HSE gives FeAsO4 (space group P3121) a largest unsigned sphere-projected magnetic moment among iron sites of 3.88 μB and a largest unsigned sphere-projected magnetic moment among oxygen sites of 0.12 μB. Measurements on FeAsO4 (P21/c) find an ordered moment of 4.01 μB (for Fe, 4.2 K, time-of-flight neutron powder diffraction).
r²SCAN predicts that MgCdZn2Se2S2 (space group C2) (-2.25% biaxial strain in the (001) plane) has a lowest zone-centre optic mode frequency (negative when imaginary) of 65.39 1/cm.
HSE06+D3(BJ) predicts that InGa5Se5S (space group Cm) (pressurized to 2 GPa) has a calculated energy gap of 1.51 eV.
r2SCAN+rVV10 gives Rb2NaAgSe2 (space group Ibam) a calculated smallest direct gap of 1.68 eV.
r²SCAN gives Si7C (space group P-43m) a main component Vzz of the EFG tensor at C of 0.00 ×10²¹ V/m².
r2SCAN+rVV10 shifted to the HSE06 gap gives RbCaTmBr6 (space group P-31c) (remark: 4f levels left out) a lowest photon energy with direct absorption coefficient α_dir ≥ 1 μm⁻¹ of 6.08 eV, a calculated absorption onset relative to the band gap of 0.03 eV, a lowest photon energy with direct absorption coefficient α_dir ≥ 10 μm⁻¹ of 6.18 eV, an optical absorption coefficient for vertical transitions at a wavelength of 589 nm of 0.00 per μm and a limiting efficiency of a 0.5-micrometre-thick solar cell based on the direct absorption spectrum of 0.0 %.
r2SCAN + SOC predicts that Ba8Bi4H2O (space group I4/mmm) (remark: The undoped crystal's own electrons and holes change the coefficient by 10 μV/K or more up to 10¹⁸ per cm³ at 600 K and up to 10¹⁹ at 900 K, and the second set's often at heavier doping and lower temperature too. Those values hang on the gap, and on giving electrons and holes the same relaxation time. r2SCAN usually makes a gap too narrow) has a thermoelectric power of the undoped crystal parallel to the a axis at 600 K of 60 μV/K and a thermoelectric power of the undoped crystal parallel to the a axis at 900 K of 57 μV/K.
HSE gives Pb(PF6)Br (space group P1) a calculated smallest direct gap of 4.78 eV, a calculated Eg^SOC of 3.62 eV and a calculated SOC-corrected minimum direct gap of 3.95 eV.
r²SCAN predicts that a Cd2PbAs4(100) slab (space group Pnma) has an E_vac − EF of 4.74 eV.
r²SCAN gives BaLaBiCuO5 (space group P4mm) a Neel temperature of 158 K, a mean-field critical temperature of 320 K, a θCW of -237 K, a spin wave (SW) bandwidth WSW of 308 meV and a speed of the fastest magnons of 120 km s⁻¹.
r²SCAN gives TbDyAg2S4 (space group Cmm2) (remark: 4f levels left out) a hull distance of 0.0 meV/atom and a crystal density of 6.30 g/cm3.
r²SCAN predicts that LaAu2(SO4)4 (space group C2/m) has a Pugh ratio (K/G) of 1.52, a longitudinal wave speed cL of 3.92 km s⁻¹, a shear-wave speed cs of 2.32 km s⁻¹, a mean acoustic wave velocity of 2.57 km s⁻¹, a Debye temp. of 311 K and a theoretical minimum κL of 0.79 W/m·K.